At the DFT (r2SCAN) level, DyNbO4 [C2/c] (remark: 4f levels left out) shows a computed energy band gap of 4.15 eV. In experiments on it, the band gap is 4.9 eV (monoclinic fergusonite, powder, 300 K, diffuse reflectance).
According to DFT-PBEsol, Co substituting for Fe in IrFeV₆ [Pm3̄] (1 in 4) has a density of states N(E) averaged over approximately E_F ± 0.4 eV of 0.819 states/eV per atom.
At the hybrid DFT (HSE06) level, Co₂NaRbCl₈ [P1] shows a computed energy band gap of 2.53 eV.
At the r2SCAN+rVV10 level, In₂Hg₃Se₆ [R3] shows a computed energy band gap of 0.49 eV.
According to DFT (r2SCAN), Ca₈N₅ [C2/m] has a V/N of 20.6 A^3/atom.
At the revPBE+D3 level, C14 Mn₂Sc [P6₃/mmc] shows a V/N of 13.5 A^3/atom.
According to DFT (r2SCAN), Pb₄IF₇ [Cmcm] has an electron DOS mass m_de of 0.67 m_0, an effective density of states in the conduction band at 300 K of 1.4e+19 per cm³, an E_CB2 − E_CB1 of 0.14 eV, a hole mass of 1.0 m_0, a m_dh* of 3.5 m_0 and a 300 K effective density of valence-band states N_V of 1.6e+20 per cm³.
According to G₀W₀@r2SCAN, marcasite-type RuP₂ (on the r2SCAN structure) has a computed energy band gap of 0.95 eV. Experiment gives it a band gap of 1.0 eV (powder, 300 K, handbook value).
According to r2SCAN+rVV10, NpCdTlCl₆ [P3̄1c] has a Np local moment of 3.69 μ_B.
According to r2SCAN+rVV10, Ga₃CuAs₂Te₂ [P4̄m2] has a compression modulus of 66 GPa.
At the DFT (r2SCAN) level, CdZn4Se4Te [Imm2] shows a ΔE_f of -0.75 eV/atom.
According to DFT (r2SCAN), Al₁₁RuLa [C2/m] has a compression modulus of 97 GPa.